Simulation summary

According to DFT-r2SCAN, recoil-free γ-ray resonance absorption by tin-119 in TiSn₂V₂S₆ in C2/m has an isomer shift (IS) at the Sn site relative to CaSnO₃ or SnO₂ of 3.19 mm/s, a Sn quadrupole splitting of 2.00 mm/s, a Vzz at the Sn nucleus of -24.0 ×10²¹ V/m² and a η of the EFG at Sn of 0.20. At the r2SCANh level, Ag₃TiF₇ in R3m shows a theoretical energy gap of 2.9 eV. In experiments on Sr2YNbO6 (P21/c), the band gap is 3.9 eV (powder, diffuse reflectance). According to DFT-HSE06, double perovskite strontium yttrium niobate has a theoretical minimum direct band gap of 4.92 eV and a theoretical Eg^SOC of 4.89 eV. At the DD-r2SCANH level, ordered Al₀.₈Ga₀.₂P in I4̄ (keeping the Al₄GaAs₅ lattice) shows a theoretical smallest valence-to-conduction band gap at the same k-point of 3.065 eV. At the optPBE-vdW level, the FePd₄ (110) surface in I4/m (film thickness 4.3 Å) shows a density of electronic states g(E) within roughly 0.2 eV on either side of the Fermi level of 1.229 states/eV per atom, a spin polarization near the Fermi level of -57.09 % and a maximum spin magnetic moment on a single atom of 3.269 μB. At the r2SCAN+U level, SrCuRuO₆ in C2 shows an energy above the hull (EAH) of 113 meV/atom and a theoretical density of 4.80 g/cm^3. At the DFT-r2SCAN level, FeSi2 in Fm-3m (+3.6% biaxial strain in the (001) plane, other dimensions held) shows a density of electronic states g(E) within roughly 0.2 eV on either side of the Fermi level of 0.901 states/eV per atom, a mean Fermi velocity ⟨vF⟩ of 4.015 10⁵ m/s, a strain energy of 37.00 meV/atom and an average in-plane stress (tensile positive) of 11.98 GPa. At the DFT-r2SCAN level, PtCuAuZn in Pmmm shows a ρλ product along the least favorable axis of 24.9 ×10⁻¹⁶ Ω m². According to DFT-r2SCAN, HfNbCAs in P6̄m2 has a density of states at the Fermi level with spin-orbit coupling of 0.20 per eV per atom. At the r2SCAN+rVV10 level, CePI in C2/m shows an electron m* (∥ b) of 0.95 m_e, a me* (⊥ bc) of 2.1 m_e and a c-axis electron effective mass of 3.7 m_e. According to PBEsol+DMFT at 600 K with a fixed double counting, TiV₂C₃ in C2/m has a magnetic-ion contribution to the states at the poorer edge of the DMFT gap (0 if there is no gap or a wide band sets it) of 0.00 %. According to r2SCAN+U, BaSnVF₆ in P1 has a mean Bader basin volume V_Bader of Ba of 23.7 Å3, a mean Bader basin volume V_Bader of Sn of 20.9 Å3, a mean Bader basin volume V_Bader of V of 10.2 Å3 and a mean Bader basin volume V_Bader of F of 13.8 Å3.